Calculated properties

1. Na5Li(C2O4)3 (P-1): r2SCAN+rVV10 volume 11 Å3/atom
2. CrIrCo (P21/m): DFT (PBEsol) volume 12 Å3/atom
3. SbAsO4 (P21/c): DFT (r2SCAN) volume 14 Å3/atom [experiment: SbAsO4 (P21/m): volume = 14.65 Å³/atom (diffraction)]
4. MoSi2-type OsAl2: HSE06+D3 volume 13 Å3/atom